- Cs2CuCl4 (orthorhombic, Pnma, Z = 4, 0.3 K, Pnma setting, quoted from earlier diffraction work): unit cell volume (lab-measured) 891.4 Å³
- CsYbF3 (Pm-3m, Z = 1): unit cell volume (lab-measured) 97.97 Å³
- KVF3 (cubic perovskite, Pm-3m, Z = 1): unit cell volume (lab-measured) 70.5 Å³
- CePtSi3 (BaNiSn3 type, I4mm, 10 atoms per cell): unit cell volume (lab-measured) 179.4 Å³